Computed values

Calculations on Co2FeSi (Fm-3m) with revPBE+D3 yield an average volume per atom of 10.7 Å3/atom.

Calculations on alpha-TeVO4 ((100) in-plane biaxial strain of +0.5%) with HSEsol yield a theoretical E_g of 2.41 eV.

With r2SCAN meta-GGA, we obtain for the (107) surface of Pd4Cu3Al2 (I4/mmm) an E_surf of 1.63 J m-2.

In the lab, CeSn3 (Pm-3m) shows a Young's modulus of 69 GPa (nanoindentation) and a C11 of 81 GPa. With vdW-DF3-opt2, we obtain for CeSn3 (Pm-3m) a shear modulus of a randomly oriented polycrystal of 34.8 GPa, a Young's modulus of a randomly oriented polycrystal of 87.9 GPa, a polycrystalline Poisson's ratio ν of 0.264, an elastic stiffness constant C11 of 93.1 GPa, an elastic stiffness constant C12 of 46.6 GPa and an elastic stiffness constant C13 of 46.6 GPa.